Computed values

- BaScGeF (No. 129), +1% biaxial strain parallel to (110): DD-r2SCANH theoretical smallest direct gap 1.678 eV
- GaGeSb (P-3m1), electrons: r2SCAN + SOC (remark: The undoped crystal's own electrons and holes change the coefficient by 10 μV/K or more up to 10²⁰ per cm³ at 300 K, up to 10²⁰ at 600 K and up to 10²⁰ at 900 K, and the second set's often at heavier doping and lower temperature too. Those values, of which some even have their sign reversed, hang on the overlap, and on giving electrons and holes the same relaxation time. r2SCAN can close a real gap) thermopower at 300 K for a doping level of 1e+18 cm⁻³ 1 μV K⁻¹, thermopower at 300 K for a doping level of 1e+20 cm⁻³ -22 μV K⁻¹, thermopower at 300 K for a doping level of 1e+21 cm⁻³ -20 μV K⁻¹
- Li2CuScO4 (I-4m2): r2SCAN shifted to the HSE06 gap n∞ 3.14, clamped-ion dielectric permittivity ε(∞) 9.86, refractive index at 589 nm 5.65, static electronic birefringence 1.211, refractive-index anisotropy at 589 nm 4.214, direct absorption onset at α = 1 μm⁻¹ 1.85 eV
- magnesium orthosilicate (Mg2SiO4) (No. 122): r²SCAN (remark: signs depend on the cell's orientation) piezoelectric stress coefficient e14 0.62 C m⁻², piezoelectric stress coefficient e36 1.09 C m⁻²
- CuS (F-43m): r²SCAN smallest principal value of ħω_p 5.88 eV, plasma frequency anisotropy ωp,mid/ωp,max along the principal axes 1, integrated solar absorptance A_sol of an optically flat surface 24 %, visible light transmittance of a film 200 nm thick 1 %, localized surface plasmon resonance quality factor −ε1/ε2 at 555 nm 4.66, R(555 nm) 83 %
- Ag7Ge (No. 225), -0.5% biaxial strain parallel to (001): SOGGA volume per atom 16.4 Å^3/atom
- vanadium sesquioxide (V2O3) (No. 45): r2SCAN+U bulk modulus B 213 GPa; vs expt.: V2O3 (α-Al2O3 type (trigonal), R-3c): bulk modulus 170.4 GPa (single crystal, 298 K, adiabatic, Hill average, ultrasonic pulse)
- AgInF5 (No. 71): r2SCAN shifted to the HSE06 gap n∞ 1.62, clamped-ion dielectric permittivity ε(∞) 2.61, refractive index at 589 nm 1.70, static electronic birefringence 0.180, refractive-index anisotropy at 589 nm 0.235, direct absorption onset at α = 1 μm⁻¹ 2.90 eV
- NaPb2LaBr8 (No. 10): r2SCAN+rVV10 ΔE(VB1–VB2) 0.04 eV
- Pd2In (No. 62): r²SCAN plasma frequency 5.16 eV, root-mean-square Fermi velocity 6.44 ×10⁵ m/s, resistivity–mean free path product (ρλ) 13.3 ×10⁻¹⁶ Ω m², smallest principal plasma frequency 3.58 eV, maximum plasma frequency 6.31 eV, ρλ along the most favorable axis 10.4 ×10⁻¹⁶ Ω m²
- RbTbMo2O8 (No. 15): HSE06 (remark: 4f levels left out) theoretical electronic band gap 4.84 eV
- cubic perovskite strontium titanate, Sr 3d5/2 core-level photoemission: HSE06 binding energy relative to the valence band maximum 129.71 eV
- Ti3Mn2Co (No. 123): r²SCAN interband imaginary permittivity ε″ at 0.5 eV 48, interband imaginary permittivity ε″ at 0.75 eV 36, interband imaginary permittivity ε″ at 1 eV 30, interband imaginary permittivity ε″ at 1.25 eV 28, interband imaginary permittivity ε″ at 1.5 eV 25, interband imaginary permittivity ε″ at 2 eV 24
- LaAuAsF (No. 129): r²SCAN density of states at the Fermi level 0.007 per eV per atom
- Fe2GeP (No. 14): r²SCAN logarithmic derivative of the magnetic moment with respect to volume 3.29, bulk modulus 144 GPa
- PuHCl4 (P-1): r2SCAN+rVV10 convex hull distance ΔE_hull 53 meV/atom, atomization energy per atom 3.72 eV atom⁻¹, volumetric mass density 4.48 g/cm³, formation energy with SOC -1.817 eV atom⁻¹
- Sr2ScNbO6 (P21/c): HSE06 net magnetic moment μ 0.00 μ_B/atom
- PtAu (No. 129), neutral Au_Pt center, Au-rich limit, 36-atom supercell: r²SCAN defect formation enthalpy ΔHf 0.09 eV
- SrFePu2N4 (No. 63): HSE06 theoretical electronic band gap 0.44 eV
- KAsP2O8 (R-3): r²SCAN EFG Vzz (K) 2.57 ×10²¹ V/m², asymmetry parameter η of the K EFG tensor 0.00, magnitude of CQ(K) 3.74 MHz, highest ν_NQR(K) 1.87 MHz, EFG Vzz (As) 0.29 ×10²¹ V/m², asymmetry parameter η of the As EFG tensor 0.00
- lead(II) oxide (PbO) (No. 42): r2SCAN+rVV10 dNN(Pb–O) 2.22 Å
- Bi2CuUS6 (No. 146): HSE06 theoretical Eg^dir 2.12 eV
- RbTbZnTe3 (No. 63): r2SCAN+rVV10 √⟨u²⟩ per Cartesian component for Rb at 0 K 0.057 Å, √⟨u²⟩ per Cartesian component for Tb at 0 K 0.039 Å, √⟨u²⟩ per Cartesian component for Zn at 0 K 0.052 Å, √⟨u²⟩ per Cartesian component for Te at 0 K 0.041 Å
- C10H8Er2N4O14S (No. 15): r2SCAN+rVV10 Er 5d orbital occupancy per atom 1.2, Er 5d-band center vs. VBM (occupied states) -4.11 eV, C 2p orbital occupancy per atom 2.3, C 2p-band center vs. VBM (occupied states) -5.48 eV, O 2p orbital occupancy per atom 4.8, O 2p-band center vs. VBM (occupied states) -3.21 eV
- Eu3US6 (No. 148): HSE06 theoretical spin-resolved band gap (one channel) 3.49 eV
- Fe2Ni (No. 63): r²SCAN density of states at the Fermi level 0.73 per eV per atom
- Sr2ZrNi3Sb4 (No. 115): r²SCAN volume per atom 22.5 Å^3/atom
- Ca5PdAg4 (No. 123): LDA (remark: without LO-TO splitting) top zone-centre optical mode 233 cm-1
- Ca(SCN)2 (C2/c), Cl on S's site: r2SCAN with HSE06 band edges trap level Et − Ev (+/-) 1.49 eV, trap depth Ec − Et (+/-) 3.11 eV
- Ca3Ti2O7 (No. 139), same cell size and shape as Sr3Ti2O7: GW (G0W0 from r2SCAN) theoretical smallest direct gap 4.097 eV; vs expt.: unstrained Ca3Ti2O7 (Cmc21): band gap 3.94 eV (single crystal, 300 K, optical absorption)
- Ca2LaTaO6 (No. 12): HSE06 theoretical electronic band gap 4.95 eV
- P2/c InTaO4 (010) grown on R-3 NiTiO3 (10-11): r2SCAN+rVV10 with HSE06 band edges Ev(InTaO4) - Ev(NiTiO3) -0.670 eV, Ec(InTaO4) - Ec(NiTiO3) 0.523 eV